First-principles data

crystal; symmetry; case; expt.; method; remark; result
Ti8TaBi2; C2/m, monoclinic; -; -; r²SCAN; -; "44 component of the elastic stiffness tensor in Voigt notation 48.4 GPa; 55 component of the elastic stiffness tensor in Voigt notation 52.8 GPa; 66 component of the elastic stiffness tensor in Voigt notation 56.9 GPa; 15 component of the elastic stiffness tensor in Voigt notation -5.8 GPa; 25 component of the elastic stiffness tensor in Voigt notation 18.1 GPa; 35 component of the elastic stiffness tensor in Voigt notation -10.9 GPa"
Sc2AuSn; I4/mmm, tetragonal; -; -; r²SCAN; -; "scandium 3d occupation number per atom 1.9; band center ε_3d − EF of occupied Sc states -1.81 eV; gold 5d occupation number per atom 9.6; band center ε_5d − EF of occupied Au states -4.96 eV; tin 5s occupation number per atom 1.4; band center ε_5s − EF of occupied Sn states -7.90 eV"
RbO2; Immm; -; -; r²SCAN; -; "theoretical hydrostatic band-gap deformation potential (∂Eg/∂ ln V) 1.32 eV; pressure derivative of the band gap -56.9 meV per GPa; theoretical derivative of the smallest direct bandgap with respect to ln V 0.46 eV; magnetic moment increase Δμ/μ under 1% tensile volumetric strain 0.04 %"
amorphous ZnO–SnO2–In2O3–Ga2O3 (38.5 mol% ZnO, 37.3 mol% SnO2, 18 mol% In2O3, 6.2 mol% Ga2O3); -; -; -; r2SCAN+rVV10; a learned potential made the glass; "specific heat capacity in the harmonic approximation at 100 K 0.179 J/g·K; specific heat capacity in the harmonic approximation at 150 K 0.262 J/g·K; specific heat capacity in the harmonic approximation at 200 K 0.325 J/g·K; specific heat capacity in the harmonic approximation at 250 K 0.371 J/g·K; specific heat capacity in the harmonic approximation at room temperature 0.404 J/g·K; specific heat capacity in the harmonic approximation at 400 K 0.446 J/g·K"
Ba7Bi4O; C2/m, monoclinic; -; -; HSE06 + spin-orbit coupling; -; "intrinsic S at T = 600 K (DOS scattering model) -876 uV/K; intrinsic S at T = 900 K (DOS scattering model) -580 uV/K"
NaTlBr4; P212121, orthorhombic; -; -; DD-r2SCANH with spin-orbit coupling; -; theoretical Eg 3.6 eV
HgIn2TeSe3; Cm, monoclinic; -; -; r²SCAN; -; "highest zone-center phonon frequency of the computed cell 201.7 cm⁻¹; HgIn2Se4–HgIn2Te4 mixing energy (P-42m endmembers as reference) 5.295 meV atom⁻¹"
MnP-type MoAs; -; -; -; r²SCAN; -; "maximum phonon frequency 285 cm⁻¹; first moment of the normalized phonon density of states 192 cm⁻¹; Debye temp. (from avg. phonon frequency) 369 K; width of the largest phonon bandgap 0 cm⁻¹; ZPVE 35.8 meV atom⁻¹; cV(298 K) 0.270 J/g·K"
Ca2CrWO6; P-1, triclinic; -; -; r2SCAN+U; -; on-site magnetic moment m_Cr 2.33 μB
InAuSb2; P-4m2, tetragonal; -; -; PET-OMat-S (machine-learned potential); doubtful: it relaxed to a cell whose proportions differ from the given one's by over 8%; wavenumber of the lowest-lying optical phonon at the Brillouin zone centre (negative if imaginary) 17.23 cm⁻¹
Pb2CdSSe2; I4mm, tetragonal; under biaxial strain of -0.8% in the (001) plane; -; HSE06; -; theoretical Eg 0.4 eV
ScHf2NbO8; I-4m2, tetragonal; -; -; PBEsol; -; E_f -3.1 eV/atom
VPd3; Pm-3m, cubic; +4.5% [001] uniaxial strain; -; r2SCAN+SOC; doubtful: the cells may be in different spin or electronic states, so their differences needn't come from the stated change; total magnetic moment per atom 0.4 μ_B/atom
X1-La2SiO5; -; (010) facet, O-terminated, with La beneath; -; r²SCAN; -; O surface-atom displacement along the outward normal, referenced to the slab center -0.11 angstrom
Ca2Cu3Ga5; P-4m2; -; -; r²SCAN; -; "N_3d(EF) of Ca in states/(eV·Ca atom) 0.31; N_3d(EF) of Cu in states/(eV·Cu atom) 0.086; N_4s(EF) of Ga in states/(eV·Ga atom) 0.074; N_4p(EF) of Ga in states/(eV·Ga atom) 0.32"
Co2PtS4; Fd-3m; -; -; r²SCAN; -; "free-carrier plasma energy without interband screening 3.32 eV; solar energy absorption of an opaque layer 50 %; light transmittance τv of a 10 nm layer 24 %; mean imaginary dielectric constant ε₂ due to interband transitions at wavelengths of 800 to 2500 nm 14"
Mg4Pt3Ag; R-3m; -; -; r²SCAN; -; "N_5d(EF) of Pt in states/(eV·Pt atom) 0.21; N_4d(EF) of Ag in states/(eV·Ag atom) 0.046"
Hf3Ti3GaSb2; P-62m, hexagonal; -; -; r²SCAN; -; "hafnium 5d occupation number per atom 3.2; band center ε_5d − EF of occupied Hf states -1.98 eV; titanium 3d occupation number per atom 2.9; band center ε_3d − EF of occupied Ti states -1.31 eV; gallium 4s occupation number per atom 1.1; band center ε_4s − EF of occupied Ga states -7.03 eV"
r-BN; R3m, rhombohedral; -; optical gap = 5.95 eV (3-layer polytype, 8 K, micro-photoluminescence); r2SCAN+rVV10; -; theoretical Eg 4.6 eV
CdH2F4; Fddd; -; -; HSE06+BSE; -; "lowest direct exciton binding energy 1.273 eV; RI at 589 nm (incl. excitons) 1.538"
Cs2NaPuBr6; Fm-3m; -; -; r2SCAN+rVV10; -; "energy above the ground-state hull 0.0 meV atom⁻¹; atomization energy per atom 3.53 eV/atom; density ρ 4.60 g/cm³; energy of formation including the spin-orbit interaction -1.987 eV/atom"
Ti4ZnSnC2; P-6m2, hexagonal; -; -; r²SCAN; -; resistivity–mean free path product along the worst axis 116 ×10⁻¹⁶ Ω m²
AgHg2TlTe4; I-42m, tetragonal; -; -; PBEsol; -; "C44 19.34 GPa; VRH Poisson's ratio 0.355; polycrystalline longitudinal sound velocity 2.829 km s⁻¹; polycrystalline shear wave velocity 1.342 km s⁻¹; Debye temperature ΘD from the average sound velocity 138.4 K"
CdSe; R3m, rhombohedral; -; -; r2SCAN+rVV10; -; cV(298 K) 0.251 J/g·K